orthorhombic Ba₃Sr₄O₇ (Immm) / r2SCAN meta-GGA / shear elastic modulus: 46 GPa / elastic modulus (E): 116 GPa
hexagonal ZrNbAlC (P-6m2) / r2SCAN meta-GGA / shear elastic modulus: 106 GPa / elastic modulus (E): 261 GPa / Poisson ratio (ν): 0.23 / theoretical density: 5.86 g/cm^3 / modulus of hydrostatic compression: 159 GPa / universal anisotropy index A^U: 0.07
monoclinic Hf₂Fe₇ (C2/m) / r2SCAN meta-GGA / shear elastic modulus: 72 GPa
trigonal SrMgBe₄As₄ (P-3m1) / r2SCAN meta-GGA / shear elastic modulus: 50 GPa / elastic modulus (E): 122 GPa
orthorhombic Li₂MnGeO₄ (Pmn2₁) / r2SCAN+U / shear elastic modulus: 41 GPa / elastic modulus (E): 106 GPa
S4I2O15 (P1) / r2SCAN+rVV10 / shear elastic modulus: 12.4 GPa / elastic modulus (E): 31.7 GPa / Poisson ratio (ν): 0.28 / theoretical density: 3.48 g/cm^3 / modulus of hydrostatic compression: 21.6 GPa / universal anisotropy index A^U: 1.4
tetragonal SrLaFeReO₆ (P4/mmm) / r2SCAN+U / shear elastic modulus: 84 GPa / elastic modulus (E): 219 GPa
monoclinic manganese disilicide (C2/m) / r2SCAN meta-GGA / shear elastic modulus: 150 GPa / elastic modulus (E): 362 GPa
orthorhombic YFe₂B₆ (Immm) / r2SCAN meta-GGA / shear elastic modulus: 169 GPa / elastic modulus (E): 400 GPa / Poisson ratio (ν): 0.19 / theoretical density: 5.50 g/cm^3 / modulus of hydrostatic compression: 211 GPa / universal anisotropy index A^U: 0.27
tetragonal Ti₃Mo₂Co (P4/mmm) / r2SCAN meta-GGA / shear elastic modulus: 35.9 GPa / elastic modulus (E): 101 GPa / Poisson ratio (ν): 0.40 / theoretical density: 7.31 g/cm^3 / modulus of hydrostatic compression: 171 GPa / universal anisotropy index A^U: 0.85
Y5Pt2O12 (C2/m) / r2SCAN meta-GGA / shear elastic modulus: 70.2 GPa / elastic modulus (E): 184 GPa / Poisson ratio (ν): 0.31 / theoretical density: 6.77 g/cm^3 / modulus of hydrostatic compression: 161 GPa / universal anisotropy index A^U: 0.29
rhombohedral Cd₁₇Br₃₂ (R-3) / r2SCAN+rVV10 / shear elastic modulus: 7 GPa / elastic modulus (E): 19 GPa
orthorhombic Y₂Cr₃Si₄ (Cmcm) / r2SCAN meta-GGA / shear elastic modulus: 72 GPa / elastic modulus (E): 174 GPa
ScAg2 (I4/mmm) / r2SCAN meta-GGA / shear elastic modulus: 40 GPa / elastic modulus (E): 106 GPa
FeAuO2 (P42/mcm) / r2SCAN+U / shear elastic modulus: 19 GPa / elastic modulus (E): 54 GPa
MgVO2 (C2/m) / r2SCAN+U / shear elastic modulus: 119 GPa / elastic modulus (E): 290 GPa
orthorhombic SrCd₂ (Imma) / r2SCAN meta-GGA / shear elastic modulus: 15.3 GPa / elastic modulus (E): 40.2 GPa / Poisson ratio (ν): 0.31 / theoretical density: 5.96 g/cm^3 / modulus of hydrostatic compression: 35.5 GPa / universal anisotropy index A^U: 0.85
orthorhombic Tm₂YbS₄ (Pnma) / r2SCAN meta-GGA / shear elastic modulus: 39.8 GPa / elastic modulus (E): 101 GPa / Poisson ratio (ν): 0.27 / theoretical density: 6.77 g/cm^3 / modulus of hydrostatic compression: 73.5 GPa / universal anisotropy index A^U: 0.44
tetragonal BaNi₂S₃ (P4₁2₁2) / r2SCAN meta-GGA / shear elastic modulus: 12.1 GPa / elastic modulus (E): 33.9 GPa / Poisson ratio (ν): 0.40 / theoretical density: 4.62 g/cm^3 / modulus of hydrostatic compression: 58.5 GPa / universal anisotropy index A^U: 2.1
tetragonal ordered HfPdAuIn₀.₅Al₀.₅ (P-4m2) / r2SCAN meta-GGA / shear elastic modulus: 28.6 GPa / elastic modulus (E): 80.9 GPa / Poisson ratio (ν): 0.41 / theoretical density: 13 g/cm^3 / modulus of hydrostatic compression: 157 GPa / universal anisotropy index A^U: 4.2
rhombohedral Sc₃GaO₆ (R-3) / r2SCAN meta-GGA / shear elastic modulus: 86 GPa / elastic modulus (E): 223 GPa
NaCl-type ytterbium telluride / r2SCAN+rVV10 / shear elastic modulus: 32.9 GPa / elastic modulus (E): 79.3 GPa / Poisson ratio (ν): 0.21 / theoretical density: 8.27 g/cm^3 / modulus of hydrostatic compression: 44.9 GPa / universal anisotropy index A^U: 1.1; vs measured: bulk modulus = 46 GPa (powder, high-pressure X-ray diffraction)
Co2FeSi (Fm-3m) / r2SCAN meta-GGA / shear elastic modulus: 124 GPa / elastic modulus (E): 315 GPa
trigonal CsK₂Na₃Mo₆O₁₂ (P-3m1) / r2SCAN+U / shear elastic modulus: 60 GPa / elastic modulus (E): 153 GPa